Computed values

| compound | symmetry | method | V/N [Å3/atom] | experiment |
|---|---|---|---|---|
| TaPd2 | Immm, orthorhombic | r²SCAN | 15.5 | volume = 15.36 Å³/atom (diffraction) |
| AgCd2AlS4 | C2, monoclinic | PBEsol | 22.7 | - |
| Pb7Bi4Se13 | C2/m, monoclinic | revTPSS | 29.3 | volume = 28.43 Å³/atom (100 K, diffraction) |
| RhPd2Al3 | P-3m1 | r²SCAN | 13.9 | - |